| Compound | Space group | System | observed | Theory | Remark | Result |
|---|---|---|---|---|---|---|
| monoclinic C5H3BrO2 | P2_1/c | - | - | r²SCAN+rVV10 | - | ⟨V_Bader⟩(C) 9.4 Å3; ⟨V_Bader⟩(H) 5.7 Å3; ⟨V_Bader⟩(O) 16.1 Å3; ⟨V_Bader⟩(Br) 33.0 Å3 |
| orthorhombic AsB4PSb2 | Pmm2 | 6 GPa | - | HSE06 hybrid DFT | - | computed bandgap 0.79 eV |
| Hf3CoIn | P21/m | - | - | r2SCAN meta-GGA | - | In 5p PDOS per atom integrated over occupied states 2.4; occupied In 5p band center relative to the Fermi level -2.69 eV |
| tetragonal Ag2MgS4Sn | P-42m | Sn_Mg defect | - | r²SCAN with HSE06 band edges | further charges may be stable | transition level ε(2+/1+) measured from the VBM 0.77 eV; transition level ε(2+/1+) measured down from the CBM 0.82 eV; transition level ε(1+/0) measured from the VBM 0.86 eV; transition level ε(1+/0) measured down from the CBM 0.74 eV |
| tetragonal GaHf4Pt | P4/mcc | - | - | r2SCAN meta-GGA | - | Hf 5d PDOS per atom integrated over occupied states 3.0; occupied Hf 5d band center relative to the Fermi level -1.60 eV; Pt 5d PDOS per atom integrated over occupied states 8.8; occupied Pt 5d band center relative to the Fermi level -4.41 eV; Ga 4s PDOS per atom integrated over occupied states 1.0; occupied Ga 4s band center relative to the Fermi level -6.69 eV |
| trigonal In2O9Sc4 | P-3c1 | O_i defect | - | r²SCAN with HSE06 band edges | - | unpaired electron count at charge +2 2; unpaired electron count at charge +1 1; unpaired electron count at charge 0 0.00; unpaired electron count at charge -2 0.00 |
| monoclinic F5SrZn | C2/c | - | - | r2SCAN meta-GGA | - | volume per atom 15.8 Å³ per atom |
| rhombohedral BiCZr6 | R-3 | - | - | r2SCAN meta-GGA | metallic, and in good metals electrons carry most of the heat | bulk/shear modulus ratio 1.93; v_l 4.97 km s⁻¹; v_t 2.75 km s⁻¹; v_m 3.07 km s⁻¹; Debye temperature 329 K; lower limit of lattice thermal conductivity 0.76 W/mK |
| orthorhombic CsO5Sr2Ta | Immm | - | - | r2SCAN meta-GGA | - | EFG tensor eigenvalue V_zz for Cs 20.8 ×10²¹ V/m²; η_Q(Cs) 0.41; magnitude of C_Q(Cs) 1.73 MHz; highest nuclear quadrupole resonance frequency of cesium 0.364 MHz; EFG tensor eigenvalue V_zz for Sr 5.12 ×10²¹ V/m²; η_Q(Sr) 0.19 |
| orthorhombic Ag2HgS4Si(110) surface | Pmn2_1 | outermost layer Hg, subsurface S | - | r2SCAN meta-GGA | - | outward relaxation of surface Hg atoms relative to the slab center -0.61 Å |
| HfZrO4 | Pc | Al on Zr's site next to Ga on Hf's site, an ordered alloy | - | HSE06 hybrid DFT | some electrons of Al_Zr–Ga_Hf(-4) may be the host's own; the host may rearrange around Al_Zr–Ga_Hf(-4); some electrons of Ga_Hf(-3) may be the host's own; the host may rearrange around Ga_Hf(-3) | E_bind ((Al_Zr–Ga_Hf) (q = -4) formed from Al_Zr (q = -1) + Ga_Hf (q = -3), positive if bound) -0.06 eV |
| trigonal Co2NbNiSi5 | P3m1 | fixed HfCo2NiSi5 cell | - | DFT-LDA | - | DOS within ~0.2 eV of E_F 0.258 states/eV per atom |
| ZrTiSe4 | P2/m | -3% biaxial strain in the (001) plane | - | HSE06+D3(BJ) | - | computed bandgap 0.00 eV |
| tetragonal Se2SrTe | P4mm | - | - | PET-OMat-S (machine-learned potential) | without LO-TO splitting | top zone-centre optical mode 148 cm⁻¹ |
| tetragonal ordered K0.6Na0.4Br | I4/mmm | fixed K3In2Br5 cell | - | MS0 | - | reciprocal of the direction-averaged inverse hole effective mass 1.855 mₑ |
| Mn3Co4Ge | R-3m | (10-11) surface | - | r2SCAN meta-GGA | - | E_vac − E_F 4.29 eV |
| monoclinic MnTe3Zn2 | Cc | - | - | r²SCAN+rVV10 | - | electron effective mass at 6° from the a axis 1.1 mₑ; electron m* (∥ b) 1.3 mₑ; effective mass of electrons at an angle of 6° to the normal of the ab plane 1.8 mₑ |
| monoclinic Br4ORbTa | C2 | - | - | r²SCAN+rVV10 | - | exfoliation energy normalised by in-plane area 13.8 meV/Å^2; energy cost per atom of exfoliating a layer 61 meV/atom; monolayer ionization energy 7.36 eV; single-layer electron affinity 4.80 eV |
| tetragonal Ba2F2OSe2V2 | I4/mmm | - | - | r2SCAN meta-GGA | - | magnitude of C_Q(V) 9.16 MHz; highest nuclear quadrupole resonance frequency of vanadium 1.95 MHz; EFG tensor eigenvalue V_zz for O -4.27 ×10²¹ V/m²; η_Q(O) 0.00; magnitude of C_Q(O) 2.64 MHz; highest nuclear quadrupole resonance frequency of oxygen 0.792 MHz |
| tetragonal Au2O4Zn | I4_1/a | - | - | r2SCAN meta-GGA | - | electron band mass 1.80 mₑ |
| C14H4S12 | P21 | - | volume 16.21 Å³/atom (210 K, diffraction) | rVV10 | - | volume per atom 15.7 Å³ per atom |
| cubic HoTl(100) grown on monoclinic Ni3Sn4(001) | - | - | - | r²SCAN+rVV10 | - | work of interfacial separation 2.82 J m-2; shortest nearest-neighbor distance across the interface 2.47 Å; contact potential difference Φ(HoTl) − Φ(Ni3Sn4) -1.03 eV |
| R-3m Ba3V2O8(01-12) on Pnma YScO3(001) | - | - | - | r²SCAN+rVV10 | - | work of interfacial separation 1.36 J m-2; shortest nearest-neighbor distance across the interface 2.32 Å; interface dipole potential step ΔV -1.31 eV |
| hexagonal AuC2SnV4 | P-6m2 | - | - | r2SCAN meta-GGA | - | g(E_F) 0.58 per eV per atom |
| orthorhombic BiCu2V | Pmm2 | - | - | r²SCAN+rVV10 | - | net magnetic moment μ 0.01 μ_B/atom |
| monoclinic Cl6Tl2U | P2_1/c | - | - | r²SCAN+U | - | volume per atom 33.2 Å³ per atom |
| Hf2TaW2N5 | P3m1 | on the lattice of Ti2TaW2N5 | - | DFT (PBEsol) | - | DOS within ~0.2 eV of E_F 0.242 states/eV per atom |
| rhombohedral GdRbS2(0001) surface | R-3m | outermost layer a half-occupied layer of Rb, subsurface S | - | r²SCAN+rVV10 | - | outward relaxation of surface Rb atoms relative to the slab center -0.31 Å |
| monoclinic ordered Hf0.5Zr0.5S2 | P2/m | [010] axis strained uniaxially by -2% | - | HSE06+D3 | - | lowest zone-centre optic mode frequency (negative when imaginary) 14.64 cm⁻¹ |
| rhombohedral ordered Ba0.5Sr0.5BeCl4 | R-3 | - | - | r²SCAN+rVV10 | - | volume per atom 24.2 Å³ per atom |
| cubic HgRh2Se4 | Fd-3m | F_Se defect | - | r²SCAN with HSE06 band edges | - | transition level ε(1+/0) measured from the VBM 0.94 eV; transition level ε(1+/0) measured down from the CBM 0.01 eV |
| orthorhombic Ir18Ni8Sn(001) surface | Immm | non-spin-polarized | - | r2SCAN meta-GGA | - | surface energy 2.43 J m-2 |